Computed values

beta-RuP4 [P-1]; PBE0; calculated minimum direct band gap: 2.84 eV [experimental value: band gap = 0.64 eV (h, triclinic, powder, 400 to 550 K, thermal gap, twice the resistivity activation energy, resistivity vs temperature)]
rhombohedral ordered NaIn₀.₅Ga₀.₅F₃ [No. 146]; HSE06; calculated minimum direct band gap: 4.72 eV; calculated energy gap including spin-orbit interaction: 4.40 eV
C16H8F4I2N2S [C2/c]; r2SCAN+rVV10; calculated minimum direct band gap: 3.06 eV; calculated energy gap including spin-orbit interaction: 2.83 eV
orthorhombic GaAs [No. 58]; HSE06; calculated minimum direct band gap: 1.35 eV; calculated energy gap including spin-orbit interaction: 1.25 eV [experimental value: GaAs (F-43m): band gap = 1.42 eV (300 K, bulk); GaAs (sphalerite, F-43m): band gap = 1.43 eV (at Γ)]
Al2SiTe [I-42d]; HSE06; calculated minimum direct band gap: 1.58 eV; calculated energy gap including spin-orbit interaction: 1.45 eV
C15H16AgN3O3S [P-1]; HSE06; calculated minimum direct band gap: 3.73 eV; calculated energy gap including spin-orbit interaction: 3.69 eV
Na4Hf3O7(O2) [P212121]; r2SCAN0; calculated minimum direct band gap: 7.46 eV; crystal density: 6.37 g/cm3; ΔE vs. competing phases: 117 meV atom⁻¹
triclinic C₁₂H₁₅NO₄S [No. 2]; r2SCAN+rVV10; calculated minimum direct band gap: 3.48 eV
monoclinic C₈H₂₀AuClN₄O₂ [No. 15]; HSE06; calculated minimum direct band gap: 4.89 eV; calculated energy gap including spin-orbit interaction: 4.76 eV; calculated spin-orbit-corrected direct band-gap energy: 4.81 eV
chalcopyrite AgAlS₂; HSE06; calculated minimum direct band gap: 3.16 eV; calculated energy gap including spin-orbit interaction: 3.15 eV [experimental value: band gap = 3.13 eV (single crystal, room-temperature gap)]
rhombohedral FeNb₃(PO₄)₆ [No. 146]; HSE06; calculated minimum direct band gap: 4.45 eV
potassium Kurrol's salt (KPO₃) [No. 14]; HSE06; calculated minimum direct band gap: 7.01 eV; calculated energy gap including spin-orbit interaction: 7.01 eV
monoclinic As₄S₄ [No. 15]; HSE06; calculated minimum direct band gap: 2.53 eV
orthorhombic PbGa₂Br₄ [No. 65]; HSE06; calculated minimum direct band gap: 1.89 eV; calculated energy gap including spin-orbit interaction: 1.46 eV; calculated spin-orbit-corrected direct band-gap energy: 1.53 eV
tetragonal Tl₂CuZnF₆ [No. 139]; HSE06; calculated minimum direct band gap: 3.63 eV; calculated energy gap including spin-orbit interaction: 3.62 eV
hexagonal BaZn(BO₃)F [No. 174]; GW (G0W0@r2SCAN); calculated minimum direct band gap: 7.18 eV; QP renormalization factor Z_VBM: 0.79; QP weight at the CBM: 0.86; calculated energy gap including spin-orbit interaction: 6.43 eV; calculated spin-orbit-corrected direct band-gap energy: 7.17 eV [experimental value: optical gap = 5.56 eV (UV cut-off)]